formula; space group; case; theory; result; experiment
La₂ZnZrO₆; #14; -; r²SCAN+rVV10; "density 6.65 g/cm³; crystal binding energy relative to isolated atoms 6.69 eV/atom"; -
K₂FeC₄O₄; #70; -; r²SCAN; volume 16.6 Å³ per atom; volume = 16.80 Å³/atom (diffraction)
MnCoFe₂; #123; -; GGA-PBEsol; "lattice parameter a 2.768 Å; cell parameter along the c axis 5.642 Å; density 8.665 g/cm³; average nearest-neighbor distance ⟨dNN⟩ 2.411 Å; shortest Co–neighbor distance in the first coordination shell 2.416 Å; longest Co bond length in the first coordination shell 2.416 Å"; -
MnCo₂Sn; #225; +3.38% shear strain between [110] and [001]; PBEsol+SOC; magnetic moment 1.26 μ_B/atom; unstrained MnCo2Sn (Fm-3m): saturation moment per atom = 1.27 μB (saturation magnetisation)
LaPdSb2; P4/nmm; (001) surface, ending in 2 Sb over La and, on the other side, ending in La over Sb; r²SCAN+rVV10; "averaged surface energy E_surf 1.08 J m-2; mean direction-averaged surface stress (tensile positive) 0.7 N/m"; -
A15 V₃Au; -; +2% uniaxial strain along [110], other dimensions held; HSE; N(E) within ~0.2 eV of EF 0.609 states/eV per atom; -
magnesium indium sulfide (MgIn₂S₄); #111; -; MS2; computed minimum direct energy gap 2.211 eV; -
ScGaAl2N4; Pm; -; PET-OMat-S (machine-learned potential); lowest Γ-point phonon frequency excluding acoustic modes (imaginary reported as negative) 161.9 cm⁻¹; -
Na₂NiPd₂Se₄; #69; -; PBE0; computed energy gap 1.51 eV; -
Sc3AgN; P4/mbm; -; r²SCAN; "Re(ε) at 633 nm 4.8; imaginary permittivity ε″ at 633 nm 13"; -
TlGd₂CuS₄; #63; -; r²SCAN; "per-atom electron population of the occupied Cu(3d) states 9.7; barycentre of the filled part of the Cu 3d band referenced to the valence band edge Ev -1.96 eV; per-atom electron population of the occupied S(3p) states 4.7; barycentre of the filled part of the S 3p band referenced to the valence band edge Ev -3.03 eV"; -
P63/mmc Co(10-10) on P42/nmc ZrO2(001), fit 2; -; -; r²SCAN+rVV10; "shortest interatomic distance across the interface 1.88 Å; interface dipole 0.180 eV"; -